As measured, BaSe2 (ThC2 type, C2/c) has a density of 4.94 g/cm³ (X-ray diffraction). Calculations on barium diselenide (Cmce, orthorhombic) with HSE06+D3 yield a calculated minimum direct band gap of 2.44 eV, a ρ_calc of 5.01 g/cm^3 and an energy above the lowest-energy combination of other phases of 102 meV atom⁻¹. With HSE, we obtain for Ba2CeMoO6 (I4/m, tetragonal) a calculated minimum direct band gap of 1.31 eV. With HSE, we obtain for Ca5Ga2As6 (Pbam) a calculated minimum direct band gap of 0.70 eV and a calculated band-gap energy (incl. SOC) of 0.69 eV. With HSE, we obtain for C3H7NO2 (P212121) a calculated minimum direct band gap of 7.05 eV and a calculated band-gap energy (incl. SOC) of 7.03 eV. With HSE, we obtain for CsK5I6 (C2/m, monoclinic) a calculated minimum direct band gap of 4.96 eV, a calculated band-gap energy (incl. SOC) of 4.62 eV and a calculated minimum vertical band gap in the presence of SOC of 4.62 eV. Experimentally, SrGeO3 (cubic perovskite, Pm-3m) has a smallest direct gap of 3.5 eV and a band gap of 2.7 eV. With HSE, we obtain for strontium germanate (P21/c, monoclinic) a calculated minimum direct band gap of 5.27 eV and a calculated band-gap energy (incl. SOC) of 5.22 eV. With HSE, we obtain for Rb2Pm2HfTe6 (C2/m, monoclinic) (remark: 4f levels left out) a calculated minimum direct band gap of 2.14 eV, a calculated band-gap energy (incl. SOC) of 1.20 eV and a calculated minimum vertical band gap in the presence of SOC of 1.77 eV. Calculations on LiMnInBr4 (P21/m, monoclinic) with r2SCAN+U+rVV10 yield a calculated minimum direct band gap of 3.64 eV. Calculations on C2S (C2, monoclinic) with r²SCAN yield a calculated minimum direct band gap of 4.89 eV. Calculations on AcVO4 (Cmce, orthorhombic) with HSE yield a calculated minimum direct band gap of 4.79 eV and a calculated band-gap energy (incl. SOC) of 4.76 eV. Calculations on SiNCl (Pca21, orthorhombic) with HSE yield a calculated minimum direct band gap of 6.94 eV, a ρ_calc of 2.22 g/cm^3 and an energy above the lowest-energy combination of other phases of -12 meV atom⁻¹. With HSE, we obtain for AgIn2SbTe2 (I-4m2, tetragonal) a calculated minimum direct band gap of 0.50 eV, a calculated band-gap energy (incl. SOC) of 0.27 eV and a calculated minimum vertical band gap in the presence of SOC of 0.27 eV. Calculations on A15 V3Sn (Pm-3n) with PBE0 yield a calculated minimum direct band gap of 0.96 eV. Calculations on CaBeO2 (P212121) with HSE yield a calculated minimum direct band gap of 7.17 eV and a ρ_calc of 3.34 g/cm^3. Calculations on CsRbTl2Cl8 (I-4, tetragonal) with HSE yield a calculated minimum direct band gap of 3.86 eV, a calculated band-gap energy (incl. SOC) of 3.84 eV and a calculated minimum vertical band gap in the presence of SOC of 3.84 eV. Calculations on Mg6TiSe8 (Fm-3m, cubic) with HSE yield a calculated minimum direct band gap of 1.93 eV. Calculations on RbKBr2 (R-3m) with HSE yield a calculated minimum direct band gap of 5.59 eV, a calculated band-gap energy (incl. SOC) of 5.41 eV and a calculated minimum vertical band gap in the presence of SOC of 5.41 eV. With HSE, we obtain for SrCaMnTiO6 (P4mm, tetragonal) a calculated minimum direct band gap of 1.76 eV. Calculations on Y2MgHfO6 (P21/c) with HSE yield a calculated minimum direct band gap of 6.70 eV and a calculated band-gap energy (incl. SOC) of 6.40 eV. With HSE, we obtain for MnN2F2 (C2/m, monoclinic) a calculated minimum direct band gap of 5.26 eV. With HSE, we obtain for Pb2NdAl3O8 (Pn-3m, cubic) (remark: 4f levels left out) a calculated minimum direct band gap of 4.37 eV. With HSE, we obtain for CuMnWO6 (P42nm, tetragonal) a calculated minimum direct band gap of 1.91 eV and a calculated band-gap energy (incl. SOC) of 1.51 eV. With HSE, we obtain for C16H16ClMnN2O3 (P21, monoclinic) a calculated minimum direct band gap of 3.04 eV. Calculations on C22H18O6 (C2, monoclinic) with HSE yield a calculated minimum direct band gap of 3.21 eV and a calculated band-gap energy (incl. SOC) of 3.21 eV.